Calculations on C$_{14}$H$_{24}$FeKN$_{8}$ [I4/m] with HSE06 yield a calculated E$_{g}$^dir of 3.13 eV.
Calculations on Bi1 Mn1 O4 [P2/c] with HSE06 yield a calculated E$_{g}$^dir of 1.27 eV and a calculated band gap including spin-orbit coupling of 1.22 eV.
With HSE06, we obtain for C1 Ho2 N2 O2 [P$\bar{3}$m1] (remark: 4f levels left out) a calculated E$_{g}$^dir of 5.23 eV.
With HSE06, we obtain for Mn2 Na4 O10 Rh1 Sc3 [P3m1] a calculated E$_{g}$^dir of 2.60 eV, a mass per unit volume of 4.25 g/cc and an E$_{compound}$ − E$_{competing}$ phases of 46 meV/atom.
With r2SCAN, we obtain for Al1 Dy2 Fr1 O5 [R32] (remark: 4f levels left out) a calculated E$_{g}$^dir of 4.88 eV.
Calculations on Ge1 Hf1 Pd1 [F$\bar{4}$3m] with HSE06 yield a calculated E$_{g}$^dir of 2.02 eV.
Calculations on C$_{9}$H$_{15}$N$_{3}$O$_{6}$S [P$\bar{1}$] with HSE06 yield a calculated E$_{g}$^dir of 3.24 eV and a calculated band gap including spin-orbit coupling of 3.23 eV.
Calculations on C$_{32}$H$_{28}$Cl$_{4}$CuN$_{6}$O$_{2}$ [P$\bar{1}$] with HSE06 yield a calculated E$_{g}$^dir of 3.26 eV.
With HSE06, we obtain for Cd(SH)I [Pmn21] a calculated E$_{g}$^dir of 2.48 eV, a calculated band gap including spin-orbit coupling of 2.10 eV and a calculated SOC-corrected minimum direct gap of 2.24 eV.
Calculations on C$_{10}$H$_{8}$I$_{2}$N$_{2}$O$_{2}$Pb [C2/c] with r2SCAN+rVV10 yield a calculated E$_{g}$^dir of 2.51 eV and a calculated band gap including spin-orbit coupling of 2.33 eV.
With r2SCANh, we obtain for triclinic WO$_{3}$ a calculated E$_{g}$^dir of 2.86 eV, a calculated band gap including spin-orbit coupling of 2.80 eV and a mass per unit volume of 7.21 g/cc. As measured, it has a band gap of 2.6 eV (δ (triclinic), before transition to ε phase near -40 C) and a density of 7.16 g/cm³ (triclinic).
With HSE06, we obtain for Ga1 In1 S3 [Cc] a calculated E$_{g}$^dir of 2.41 eV and a calculated band gap including spin-orbit coupling of 2.41 eV. When Ga1 In1 S3 (P61) is measured, the band gap is 2.73 eV (imaging spectroscopic ellipsometry).
Calculations on Au1 Cs4 F1 S1 [I4mm] with HSE06 yield a calculated E$_{g}$^dir of 2.54 eV, a calculated band gap including spin-orbit coupling of 2.36 eV and a calculated SOC-corrected minimum direct gap of 2.47 eV.
With HSE06, we obtain for K2 O4 Re1 [C2/m] a calculated E$_{g}$^dir of 2.30 eV.
With HSE06, we obtain for Ge1 Se1 Te3 Zr1 [Cmc2$_{1}$] a calculated E$_{g}$^dir of 0.98 eV, a calculated band gap including spin-orbit coupling of 0.75 eV and a calculated SOC-corrected minimum direct gap of 0.79 eV.
With HSE06, we obtain for F4 Gd1 Na1 [I4$_{1}$/amd] a calculated E$_{g}$^dir of 9.02 eV.